Calculated properties

When orthorhombic Hf2ZrTiN4 (Pmmm) is calculated with PBEsol+DMFT, the electronic specific-heat coefficient γ is 7.648 mJ/(mol K²).
We ran PBEsol+DMFT on Co3AsO8 (R-3m) (at 20 GPa) and found that its electronic specific-heat coefficient γ is 83.86 mJ/(mol K²).
We ran PBEsol+DMFT on monoclinic CuBi2S4 (C2/m) and found that its electronic specific-heat coefficient γ is 10.864 mJ/(mol K²).
When 2H-NbSe2 (P63/mmc) (-1% uniaxial strain along [11-20]) is calculated with PBEsol+DMFT, the electronic specific-heat coefficient γ is 8.268 mJ/(mol K²). Measurements on NbSe2 (P63/mmc) find a Sommerfeld coefficient of 19.08 mJ/(mol K²) (from 0.6 to 10 K, by relaxation calorimetry, on a single crystal).
When tetragonal HfRh (P4/mmm) is calculated with PBEsol+DMFT, the electronic specific-heat coefficient γ is 4.822 mJ/(mol K²). In the lab, HfRh (phase not stated) shows a Sommerfeld coefficient of 2.5 mJ/(mol K²) (annealed 2 h at 1300 C, low-temperature specific heat).
We ran PBEsol+DMFT on orthorhombic TaWMo2P4 (Fmm2) and found that its electronic specific-heat coefficient γ is 7.328 mJ/(mol K²).
When tetragonal Ta2Ru (I4/mmm) is calculated with PBEsol+DMFT, the electronic specific-heat coefficient γ is 8.874 mJ/(mol K²).
When hexagonal Sc3Hf3MnTe2 (P-62m) is calculated with PBEsol+DMFT, the electronic specific-heat coefficient γ is 30.483 mJ/(mol K²).
We ran PBEsol+DMFT on TiWCN (I41md) and found that its electronic specific-heat coefficient γ is 4.504 mJ/(mol K²).
When triclinic Y3CuSe6 (P-1) is calculated with PBEsol+DMFT, the electronic specific-heat coefficient γ is 2.36 mJ/(mol K²).
We ran PBEsol+DMFT on hexagonal Ti2PtAl3 (P6_3/mmc) and found that its electronic specific-heat coefficient γ is 20.496 mJ/(mol K²).
We ran PBEsol+DMFT on tetragonal TiAg2 (P4/nmm) and found that its electronic specific-heat coefficient γ is 5.007 mJ/(mol K²).
When Ti2Ge (I4/mcm) is calculated with PBEsol+DMFT, the electronic specific-heat coefficient γ is 4.551 mJ/(mol K²).
When cubic Ta3NbFe4Co4Ga4 (P-43m) is calculated with PBEsol+DMFT, the electronic specific-heat coefficient γ is 93.82 mJ/(mol K²).
We ran PBEsol+DMFT on WCr2O8 (P-3m1) and found that its electronic specific-heat coefficient γ is 10.99 mJ/(mol K²).
We ran PBEsol+DMFT on tetragonal Ag2CuAlSe4 (I-4) (+3.6% [001] uniaxial strain, lateral dimensions fixed) and found that its electronic specific-heat coefficient γ is 18.600 mJ/(mol K²).
We ran PBEsol+DMFT on orthorhombic VFeRhPt (Pmmm) (uniaxially strained by -0.5% along [001]) and found that its electronic specific-heat coefficient γ is 30.364 mJ/(mol K²).
We ran PBEsol+DMFT on a (100)-oriented film of MoCo2Pt (approximately 7 Å thick, with Ir on the outermost Co sites) and found that its electronic specific-heat coefficient γ is 20.672 mJ/(mol K²).
When orthorhombic TaNb2Si6 (C222) is calculated with PBEsol+DMFT, the electronic specific-heat coefficient γ is 8.289 mJ/(mol K²).
When orthorhombic ZrNiSi2 (Cmcm) is calculated with PBEsol+DMFT, the electronic specific-heat coefficient γ is 1.896 mJ/(mol K²).
When rhombohedral VS2 (vanadium disulfide) (R-3m) is calculated with PBEsol+DMFT, the electronic specific-heat coefficient γ is 10.686 mJ/(mol K²).
When tetragonal CoCu8 (I4/mmm) is calculated with PBEsol+DMFT, the electronic specific-heat coefficient γ is 47.691 mJ/(mol K²).
We ran PBEsol+DMFT on Rh4Zn3Sb (I4/mmm) and found that its electronic specific-heat coefficient γ is 3.568 mJ/(mol K²).
When rhombohedral Sr2CoGe (R3m) is calculated with PBEsol+DMFT, the electronic specific-heat coefficient γ is 14.100 mJ/(mol K²).
When monoclinic VSnSe3Te (C2/m) (at the lattice parameters of VPtSe3Te) is calculated with PBEsol+DMFT, the electronic specific-heat coefficient γ is 18.726 mJ/(mol K²).
We ran PBEsol+DMFT on tetragonal TiNi6As (P4/mmm) and found that its electronic specific-heat coefficient γ is 12.432 mJ/(mol K²).
When a (11-20) film of Ta3TiC4 (about 8 Å thick ({110} on the underlying cubic axes)) is calculated with PBEsol+DMFT, the electronic specific-heat coefficient γ is 6.592 mJ/(mol K²).
We ran PBEsol+DMFT on monoclinic Nb2CrMn3Ir6 (C2/m) and found that its electronic specific-heat coefficient γ is 100.48 mJ/(mol K²).
We ran PBEsol+DMFT on hexagonal MoP (molybdenum phosphide) (P-6m2) ([11-20], [1-100] shear strain component = +2.25%) and found that its electronic specific-heat coefficient γ is 2.008 mJ/(mol K²). Experimentally, MoP (P-6m2) has a Sommerfeld coefficient of 2.38 mJ/(mol K²) (from the heat capacity, on a single crystal).
When LaCu2O4 (I41/a) is calculated with PBEsol+DMFT, the electronic specific-heat coefficient γ is 13.888 mJ/(mol K²).
We ran PBEsol+DMFT on SrNiSi (P4/nmm) and found that its electronic specific-heat coefficient γ is 4.671 mJ/(mol K²).
When ZrRu2Si2 (I4/mmm) is calculated with PBEsol+DMFT, the electronic specific-heat coefficient γ is 4.220 mJ/(mol K²).